Calculated properties

Crystal	Symmetry	System	Theory	Theoretical Eg [eV]	measured
LiNaCsSb	No. 160	-	WC	0.22	-
Sn₅C₃	No. 121	-	PBEsol	0.00	-
Na2Mo2O7	P-1	-	HSE06	5.26	-
Cs3BS3	P21/c	-	r2SCAN	2.88	-
Mn2Pd6Sb	C2/m	-	r2SCAN	0.00	-
ordered Ga₀.₈₇₅Al₀.₁₂₅Te₀.₁₂₅Se₀.₈₇₅	No. 156	ε_[11̄00] = -0.5%, uniaxial	rev-vdW-DF2	0.46	-
HfGd₂Na₂Si₃O₁₂	No. 73	-	r2SCAN	3.86	-
Ba4Sn	I4/m	-	r2SCAN+SOC	0.00	-
rock-salt SrTe	Fm-3m	-	r2SCAN0	3.38	smallest direct gap 3.6 eV (optical spectroscopy)
SnIn₂FeO₆	No. 1	-	HSE06	0.72	-
Ru₂Y₃	No. 139	-	r2SCAN+rVV10	0.00	-
Sn₄Au₂Y₃	No. 12	-	r2SCAN	0.00	-
Sc2MnSi2	C2/m	-	r2SCAN	0.00	-
Co₂ZrMg	No. 225	-	r2SCAN	0.00	-
ScPtAgO₄	No. 74	-	HSE06	2.37	-
CdGaF6	R-3	-	HSE06	0.00	-